First-principles data

r²SCAN gives HfSbH (space group P-6m2, hexagonal) a volume of 16.0 Å³/atom. r2SCAN+U gives SmMnTeO6 (space group Cc, monoclinic) a volume of 12.9 Å³/atom. As measured, AgTi (P4/mmm) has a volume of 17.17 Å³/atom (diffraction). MACE-MPA-0 (machine-learned potential) gives AgTi (space group P-6m2, hexagonal) a volume of 17.7 Å³/atom. r²SCAN predicts that Sr2Rh4Ga3Sn (space group P-4m2, tetragonal) has a volume of 19.8 Å³/atom. r2SCAN+rVV10 gives La2MgS4 (space group I-42d, tetragonal) a volume of 22.7 Å³/atom. GGA-PBEsol gives Ga3Al2AsNP3 (space group C2221) (+1% biaxial strain in the (001) plane) a volume of 18.5 Å³/atom. HSE12s gives Hf2Nb2WC5 (space group R3m, rhombohedral) (+1.6% isotropic strain within the (0001) plane) a volume of 11.6 Å³/atom. As measured, CaTl3 (Pm-3m) has a volume of 27.54 Å³/atom (diffraction). r²SCAN gives CaTl3 (space group Pm-3m, cubic) a volume of 28.1 Å³/atom. WC gives RbTlO2 (space group R-3m, rhombohedral) a volume of 16.9 Å³/atom. r²SCAN predicts that Hf2MoPt (space group Fm-3m, cubic) has a volume of 17.8 Å³/atom. Experiment gives unstrained MgTiO3 (R-3) a volume of 10.26 Å³/atom (diffraction). GGA-PBEsol gives LiNbO3-type MgTiO3 (+1% [11-20] uniaxial strain) a volume of 10.2 Å³/atom. r²SCAN predicts that YV2Ru2 (space group I4/mmm, tetragonal) has a volume of 17.6 Å³/atom. r2SCAN+rVV10 predicts that Fr3TiTe3 (space group C2/m, monoclinic) has a volume of 46.4 Å³/atom. As measured, YPt3 (Pm-3m) has a volume of 16.93 Å³/atom (diffraction). r²SCAN gives L12 YPt3 (space group Pm-3m, cubic) a volume of 17.2 Å³/atom. r2SCAN+rVV10 predicts that K5AmTaP4 (space group Cc) has a volume of 29.9 Å³/atom. r²SCAN gives Nb3VN4 (space group P3m1, trigonal) a volume of 12.5 Å³/atom. r2SCAN+rVV10 gives Fr2HgTe2 (space group C2/m) a volume of 48.5 Å³/atom. r2SCAN+rVV10 predicts that Cs3Y2BiTe6 (space group C2/m, monoclinic) has a volume of 39.5 Å³/atom. In experiments on unstrained Ti2Cu3 (P4/nmm), the volume is 13.67 Å³/atom (diffraction). GGA-PBEsol predicts that Ti2Cu3 (space group P4/nmm, tetragonal) (+2.4% isotropic strain within the (001) plane) has a volume of 13.7 Å³/atom. r²SCAN gives Sc3Ir2Cu (space group Cmmm, orthorhombic) a volume of 16.7 Å³/atom. LDA predicts that CsRbK4Br6 (space group C2/m, monoclinic) has a volume of 34.4 Å³/atom. EAM (force field) gives ZrAuAl (space group F-43m, cubic) (-1% isotropic strain within the (001) plane) a volume of 22.7 Å³/atom. r²SCAN gives TiPd9Sb2 (space group P4/mmm) a volume of 15.8 Å³/atom. PBEsol+SOC predicts that HfCu4Ga (space group F-43m, cubic) has a volume of 13.4 Å³/atom.